PBEsol with spin–orbit coupling predicts that PdBi (P6₃/mmc) has a λe-ph of 0.45, a share of the total EPC constant due to the three lowest-frequency phonon branches of 47 %, a superconducting transition temperature of 0.36 K, an anisotropic Tc of 0.38 K, a McMillan superconducting critical temperature of 0.42 K and a Tc (Allen-Dynes) of 0.43 K. Experiment gives PdBi (P21) a superconducting temperature of 3.74 K.

r2SCAN meta-GGA predicts that Zr₄AuC₂Bi (P6̄m2) has a ħω_p of 3.57 eV, a root-mean-square Fermi velocity of 3.71 ×10⁵ m/s, a ρ0λ product of 15.7 ×10⁻¹⁶ Ω m², a lowest plasma frequency ωp of 2.66 eV, an ωp,max of 3.95 eV and a figure of merit ρλ along the optimal transport axis of 13.3 ×10⁻¹⁶ Ω m².

r2SCAN+rVV10 predicts that Sr₃Ge₂As₄ (010) (P2₁/c) (outermost layer Sr₂As, subsurface As) has a displacement of surface arsenic atoms away from the middle of the slab of 0.11 Å.

r2SCAN meta-GGA predicts that Be on the Ga site next to Be on the Ga site (BeGa–BeGa) in CuAu-type In₀.₅Ga₀.₅As (an ordered alloy) (remark: Be_Ga–Be_Ga(-2) can rearrange into a lower defect) has a pair binding energy for Be_Ga¹⁻ + Be_Ga¹⁻ -> (Be_Ga-Be_Ga)²⁻ (positive means attraction) of -0.29 eV.

r2SCAN meta-GGA predicts that NaCo₂ThN₂ (P4̄m2) has a theoretical density of 7.19 g/cm^3, a signed distance to the hull of all other phases (positive above) of 285 meV per atom, an energy of cohesion of 4.83 eV/atom and a density of states at the Fermi level of 0.30 per eV per atom.

r2SCAN+rVV10 predicts that Pmmn Ag3Sn(100) on Imm2 Cu2GeTe3(010) has a work of separation of 0.874 J m⁻², a shortest nearest-neighbor distance across the interface of 2.58 Å and a ΔΦ (Ag₃Sn relative to Cu₂GeTe₃) of -0.0979 eV.

r2SCAN meta-GGA gives Na₂MnRh₂S₆ (C2/m) an elastic stiffness constant C44 of 20.2 GPa, an elastic stiffness constant C55 of 19.4 GPa, an elastic stiffness constant C66 of 49.9 GPa, an elastic stiffness constant C15 of -9.1 GPa, an elastic stiffness constant C25 of 9.1 GPa and an elastic stiffness constant C35 of -0.3 GPa.

r2SCAN with HSE06 band edges predicts that Nb on Ti's site in Mg6TiO8 (Fm-3m) (remark: further charges may be stable) has an emission linewidth at 300 K for hole capture by the 0 charge state of 0.71 eV.

r2SCAN meta-GGA gives dihafnium sulfide (P6₃/mmc) (+1.2% uniaxial strain along [11-20]) a lowest optical phonon frequency at Γ (imaginary shown as negative) of 78.67 cm^-1.

r2SCAN meta-GGA gives La3Re2O10 (C2/m) a max. atomic-sphere spin moment ms of 0.16 μ_B.

r2SCAN meta-GGA gives LaNi₁₀Si₂ (Immm) a density of states at the Fermi level of 0.74 per eV per atom.

HSE06 hybrid DFT predicts that Sc₂AgC (R3̄m) has an enthalpy of formation of -0.44 eV/atom.

MS-PBEl predicts that Ag₃CuNi₂Sn₂ (Amm2) has a calculated E_gap of 0.00 eV.

r2SCAN meta-GGA predicts that NdBi2O4Cl (P4/mmm) has an rms displacement of Cl along c at 298 K of 0.141 Å and an rms displacement of Cl perpendicular to c at 298 K of 0.143 Å.

DD-RSH-CAM gives Zn at an interstitial site (Znᵢ) in diamond (carbon) a double donor level (2+/1+) above Ev of 1.87 eV and a double donor level (2+/1+) below Ec of 3.71 eV.

r2SCAN shifted to the HSE06 gap with spin–orbit coupling gives CsBe2SbBr8 (R-3) a refractive index n (λ → ∞) of 2.09, a high-frequency dielectric constant ε∞ of 4.35, a refractive index at a wavelength of 589 nm of 2.21, a birefringence in the long-wavelength limit of 0.021, a birefringence at a wavelength of 589 nm of 0.030 and a constringence of 10.

r2SCAN+rVV10 predicts that Fr₂MgTe₂ (Ibam) has a calculated minimum direct band gap of 2.62 eV, a calculated band gap with SOC of 2.31 eV and a calculated SOC-corrected minimum direct gap of 2.45 eV.

r2SCAN+U predicts that BaCuOsO₅ (C2/c) has a density of states at the Fermi level of 0.22 per eV per atom.

DFT (PBEsol) predicts that In₃Ga₄P₆As (R3m) (+3% biaxial strain in the (0001) plane) has an effective mass of electrons of 0.08 m0.

r2SCAN meta-GGA gives Ti₂VB₂ (Immm) a density of states at the Fermi level of 0.58 per eV per atom.

HSE06 with spin–orbit coupling predicts that electrons in BaTi6O13 (P-1) (remark: The electrons are so heavy that they may hop rather than move in bands, which the calculation assumes) has a Seebeck coefficient α for a doping density of 1e+18/cm³ at 300 K of -729 uV/K, a Seebeck coefficient α for a doping density of 1e+19/cm³ at 300 K of -531 uV/K, a Seebeck coefficient α for a doping density of 1e+20/cm³ at 300 K of -333 uV/K and a Seebeck coefficient α for a doping density of 1e+21/cm³ at 300 K of -137 uV/K.

HSE06 hybrid DFT gives Sb on the Sn site (SbSn) in ordered ZnSn₀.₅Si₀.₅P₂ (I4̄) a donor level (1+/0) above Ev of 1.55 eV, a donor level (1+/0) below Ec of 0.40 eV, an acceptor level (0/1−) above Ev of 1.85 eV and an acceptor level (0/1−) below Ec of 0.10 eV.

HSE06 hybrid DFT predicts that a Ta-on-Cu antisite (TaCu) in Tl₃Cu₃Ta₂S₈ (C2) (site 4c at 0.13 0.25 0.68) has a double donor level (2+/1+) above Ev of 0.59 eV, a double donor level (2+/1+) below Ec of 2.03 eV, a donor level (1+/0) above Ev of 1.37 eV, a donor level (1+/0) below Ec of 1.25 eV, an acceptor level (0/1−) above Ev of 2.51 eV and an acceptor level (0/1−) below Ec of 0.11 eV.

MACE-MPA-0 (machine-learned potential) predicts that TiHg (Pmma) has a lowest optical phonon frequency at Γ (imaginary shown as negative) of 65.24 cm^-1.

DFT (PBEsol) gives N on the O site (NO) in CsRbSn₂O₃ (R3̄m) (1 in 12) a calculated largest eigenvalue gap in the neighborhood of the Fermi level of 0.719 eV and a calculated gap between the highest occupied and lowest unoccupied levels of 0.000 eV.

r2SCAN+U predicts that AgCuF4 (P21/c) has an average net Bader charge per Ag atom of 1.28 e, an average net Bader charge per Cu atom of 1.46 e and an average net Bader charge per F atom of -0.68 e.

r2SCAN meta-GGA predicts that a random alloy of ZnSe₀.₃₆₄S₀.₆₃₆ (F4̄3m) has a mean atomic volume of 20.7 Å^3/atom.

HSE06 hybrid DFT gives Ac₂CrO₆ (C2/c) a calculated E_gap of 3.07 eV.

r2SCAN meta-GGA predicts that Zr₄Pd₂O (Fd3̄m) has a mean atomic volume of 17.4 Å^3/atom. In experiments on Zr4Pd2O (Fd-3m), the volume is 17.24 Å³/atom (diffraction).

DFT (PBEsol) gives antiperovskite Y₃InC (remark: doubtful: the k-mesh, or the interpolation on it, may be too coarse) a mean coefficient of linear thermal expansion at T = 300 K of 7.776 ×10⁻⁶ K⁻¹ and a Gruneisen gamma at 300 K of 1.192.

r2SCAN+rVV10 predicts that KAuNpSe₃ (Cmcm) has a m*h,a of 0.46 m0, a m*h,∥c of 1.5 m0 and an effective mass of holes in the b direction of 30 m0.

HSE06 hybrid DFT predicts that ordered Sn₀.₂₅Si₀.₇₅O₂ (P4̄) has a calculated E_gap of 5.87 eV.